DFT results

## SrZn3(CO3)4 [R32]
r2SCAN meta-GGA results
E_form: -1.77 eV per atom

## LaBiO3 [Pnma]
r2SCAN meta-GGA results
rms vibrational amplitude of lanthanum along a single axis at T = 298 K: 0.084 angstrom
rms vibrational amplitude of bismuth along a single axis at T = 298 K: 0.091 angstrom
rms vibrational amplitude of oxygen along a single axis at T = 298 K: 0.114 angstrom

## Sr6TiO8 [Fm-3m], vacant titanium site (Va_Ti)
r²SCAN with HSE06 band edges results
E(4-/3-) - E_VBM: 2.18 eV
E_CBM - E(4-/3-): 2.57 eV

## NaAgVBr6 [C2]
HSE06 hybrid DFT results
calculated direct gap E_g^dir: 1.03 eV

## Y2AuIn [P4/mmm]
r2SCAN meta-GGA results
occupation n_4d per Y atom: 2.1
band center ε_4d − E_F of occupied Y states: -2.37 eV
occupation n_5d per Au atom: 9.6
band center ε_5d − E_F of occupied Au states: -5.09 eV
occupation n_5s per In atom: 1.2
band center ε_5s − E_F of occupied In states: -5.76 eV

## NiCuZn2 [Pmmn]
r2SCAN meta-GGA results
optical reflectivity R at 450 nm: 53 %
optical reflectivity R at 550 nm: 51 %
optical reflectivity R at 633 nm: 60 %
optical reflectivity R at 650 nm: 62 %

## Ti4FeC3 [Pmma], double counting: fixed, bands: pbesol, kelvin: 600
PBEsol+DMFT at 600 K with a fixed double counting results
magnetic-ion share of the DMFT DOS at the gap edge where that share is smaller (0 if gapless or if a wide band sets the gap): 0.00 %

## Sr2Sc2O5 [P4/mmm], ε_[100] = -3%, uniaxial
GGA-PBEsol results
average volume per atom: 14.2 Å^3/atom

## Sc5HfP6 [C2/m]
r2SCAN meta-GGA results
unscreened free-electron (Drude) plasma energy: 3.75 eV
minimum unscreened plasma energy over polarizations: 3.68 eV
lowest plasmon energy: 18.03 eV
solar absorptance α_s (opaque): 58 %
VLT (10 nm film): 32 %
width of the hyperbolic frequency range: 0.00 eV

## Zr6AlTe2 [P-62m]
r2SCAN meta-GGA results
Fermi-level density of states: 0.76 per eV per atom

## Cu3SiSe4 [I-42m]
r2SCAN meta-GGA results
G-modulus: 26.8 GPa
elastic modulus (E): 71.8 GPa
negative ratio of transverse to axial strain: 0.34
density: 5.41 g/cm³
incompressibility K: 74.9 GPa
universal elastic anisotropy index: 0.91

## brownmillerite Ca2MnGaO5 [Ima2]
r2SCAN meta-GGA results
E_form: -2.66 eV per atom

## MgHfZn2 [P4/mmm]
r2SCAN meta-GGA results
average Bader charge of Mg: 1.53 e
average Bader charge of Hf: 1.00 e
average Bader charge of Zn: -1.27 e

## SnC2O4 [C2/c], electrons
r²SCAN + SOC results
remark: The electrons are so heavy that they may hop rather than move in bands, which the calculation assumes
(PF/τ)_max (300 K): 11 ×10¹⁰ W/(m K² s)
(PF/τ)_max (600 K): 14 ×10¹⁰ W/(m K² s)
(PF/τ)_max (900 K): 13 ×10¹⁰ W/(m K² s)

## Zn5S2Se2Te [Imm2]
GGA-PBEsol results
remark: doubtful
hole effective mass m_h* harmonically averaged over directions: 0.277 m₀

## CuC4N3 [Ima2]
HSE06+D3 results
density: 2.169 g/cm³
nearest-neighbor distance averaged over all atoms: 1.281 angstrom
unit-cell edge length a: 7.749 angstrom
b-axis lattice constant: 10.73 angstrom
lattice constant c: 5.659 angstrom
average nearest-neighbor distance around Cu (CN = 3): 1.912 angstrom

## Pb2CdUO8 [Pmmm]
r2SCAN meta-GGA results
average volume per atom: 14.4 Å^3/atom

## Hg2ZnS3 [Cmc21], vacant sulfur site (Va_S), Wyckoff site 8b, x = 0.16, y = 0.18, z = 0.39, growth conditions minimizing the defect formation energy
r²SCAN with HSE06 band edges results
defect formation energy ΔH_D,q (q = +2, E_F = E_V): -0.48 eV
defect formation energy ΔH_D,q (q = 0, E_F = E_V): 1.08 eV
defect formation energy ΔH_D,q (q = -1, E_F = E_V): 3.13 eV
defect formation energy ΔH_D,q (q = -2, E_F = E_V): 4.41 eV

## strontianite (SrCO3) [Pnma]
vdW-DF2 results
E_form: -2.47 eV per atom
experimental value: formation enthalpy -1218 kJ/mol (strontianite, 298 K)

## La6UO12 [R-3], biaxially strained by +1.5% in the (0001) plane
PET-MAD-S 1.6+D3(BJ) (machine-learned potential) results
average volume per atom: 16.6 Å^3/atom
experimental value: unstrained La6UO12 (R-3): volume 16.62 Å³/atom (diffraction)

## C24H26N4O4 [P-1]
r²SCAN+rVV10 results
occupation n_2p per C atom: 2.7
DOS-weighted average of E − E_VBM over occupied C 2p states: -4.97 eV
occupation n_1s per H atom: 0.7
DOS-weighted average of E − E_VBM over occupied H 1s states: -5.21 eV
occupation n_2p per O atom: 4.1
DOS-weighted average of E − E_VBM over occupied O 2p states: -5.52 eV

## BaCaTe4 [P4/nbm], arsenic replacing tellurium (As_Te), at the allowed chemical potentials that minimize its formation energy
r²SCAN+rVV10 with HSE06 band edges results
defect formation energy ΔH_D,q (q = 0, E_F = E_V): 1.19 eV
defect formation energy ΔH_D,q (q = -1, E_F = E_V): 1.22 eV

## Cs2SeOF4 [Cmcm]
r2SCAN meta-GGA results
occupation n_5p per Cs atom: 6.0
DOS-weighted average of E − E_VBM over occupied Cs 5p states: -5.44 eV
occupation n_4p per Se atom: 2.0
DOS-weighted average of E − E_VBM over occupied Se 4p states: -4.51 eV
occupation n_2p per O atom: 4.8
DOS-weighted average of E − E_VBM over occupied O 2p states: -1.49 eV

## Pd4BBi [C2/c]
r2SCAN meta-GGA results
average Bader volume of Pd: 16.8 Å^3
average Bader volume of B: 6.3 Å^3
average Bader volume of Bi: 20.9 Å^3

## Gd4N2Se2S [C2/m]
r2SCAN meta-GGA results
calculated band gap: 1.69 eV

## Ra3SrTe4 [Cmmm]
r²SCAN+rVV10 results
electron DOS effective mass: 0.70 m₀
N_C (300 K): 1.5e+19 cm⁻³
CB1–CB2 separation: 0.03 eV
effective mass of a hole (m*_h): 0.73 m₀
m_dh*: 1.8 m₀
N_v at room temperature: 5.9e+19 cm⁻³

## AuAlTe2 [Ibam], interstitial Al, in the growth that favours it most
r²SCAN+rVV10 with HSE06 band edges results
remark: further charges may be stable
defect formation energy E^f for a mid-gap Fermi level: 2.44 eV

## La6MoO12 [R-3], at 300 K
r2SCAN meta-GGA results
intragranular κ_lat along the a axis (grain size 100 nm): 2.1 W m⁻¹ K⁻¹
lattice thermal conductivity along the b axis within a single 100 nm grain: 2.1 W m⁻¹ K⁻¹
lattice thermal conductivity along the c axis within a single 100 nm grain: 2.5 W m⁻¹ K⁻¹

## La3Cu3Sb4 [I-43d]
r2SCAN meta-GGA results
lattice thermal conductivity along the a axis at room temperature from the Boltzmann transport equation with r2SCAN: 2.65 W m⁻¹ K⁻¹
lattice thermal conductivity along the b axis at room temperature (BTE, r2SCAN): 2.65 W m⁻¹ K⁻¹
κ_L along c at room temperature (r2SCAN-BTE): 2.65 W m⁻¹ K⁻¹
κ-weighted median phonon MFP (r2SCAN, BTE, 300 K): 25.6 nm
mean κ_lat at room temperature with no phonon–isotope scattering (r2SCAN phonon BTE): 2.68 W m⁻¹ K⁻¹
four-phonon contribution to the total scattering rate of heat-carrying phonons at room temperature (BTE, r2SCAN): 7.2 %
experimental value: thermal conductivity 2.5 W/(m K) (300 K, less the electrons' part)

## TaCl4 [C2/m], lattice parameters and atomic positions from r2SCAN+rVV10
diffusion Monte Carlo results
atomization energy per atom: 4.16 eV per atom

## V2CrMn3 [P4/mmm]
r2SCAN meta-GGA results
free-carrier plasma frequency: 4.58 eV
rms electron group velocity at E_F: 5.85 ×10⁵ m/s
resistivity–mean free path product (ρλ): 14.5 ×10⁻¹⁶ Ω m²
ω_p,min: 4.56 eV
highest plasma frequency ω_p in any direction: 4.62 eV
best-axis ρλ: 14.0 ×10⁻¹⁶ Ω m²

## Ag3Sn4Te8 [C2/m]
r²SCAN+rVV10 results
Fermi-level density of states: 0.39 per eV per atom